Simulation summary

C18H4Cl4As4S4 [P-1], at 0.5 GPa by RS-DDH → computed smallest direct gap 2.079 eV
In2Te5 (diindium pentatelluride) [C2/m], +1.5% uniaxial strain along [010] by LDA → computed smallest direct gap 0.937 eV
C20H14N4 [P-1], at 6 GPa by CAM-B3LYP → computed smallest direct gap 5.209 eV
SrO2 (strontium peroxide) [Pnma], +0.8% biaxial strain in the (001) plane by TPSSh → computed smallest direct gap 4.438 eV, median energy of the optical transitions 11.29 eV
CsRbKSb [F-43m] by TASK → computed smallest direct gap 2.924 eV
Mg2CdZnTe4 [Cm], -1.5% uniaxial strain along [001] by BLYP → computed smallest direct gap 1.369 eV
MgAg2SiS4 [I-42m] by RS-DDH+SOC → computed smallest direct gap 2.981 eV
SnCl2F [I4/mmm] by GLLB-SC → computed smallest direct gap 3.285 eV
Te (tellurium) [P4_1] by GW (G₀W₀@r2SCAN) → computed smallest direct gap 0.996 eV; vs observed: Te (P3121): band gap = 0.33 eV
FrLuSe2, slab cut parallel to the (11-20) plane, about 8 Å thick (on the ordered crystal's own axes), with Rb for the outermost Fr by r2SCAN → computed smallest direct gap 2.484 eV
NaCdPSe4 [I-4] by DSH → computed smallest direct gap 4.013 eV
Ca2Zn3Se4Te [Imm2] by HSE06 → computed smallest direct gap 2.037 eV
Ca3Zn3BiAs2H3 [R3] by DD-RSH-CAM → computed smallest direct gap 2.230 eV
CsKP2O4 [C2] by r2SCANh → computed smallest direct gap 3.944 eV
CaHgF4 [P4/mmm] by HSE06 → computed smallest direct gap 4.404 eV, median energy of the optical transitions 13.96 eV
Cu2InGaS4 [I-42m] by PBE0 → computed smallest direct gap 2.112 eV, median energy of the optical transitions 7.154 eV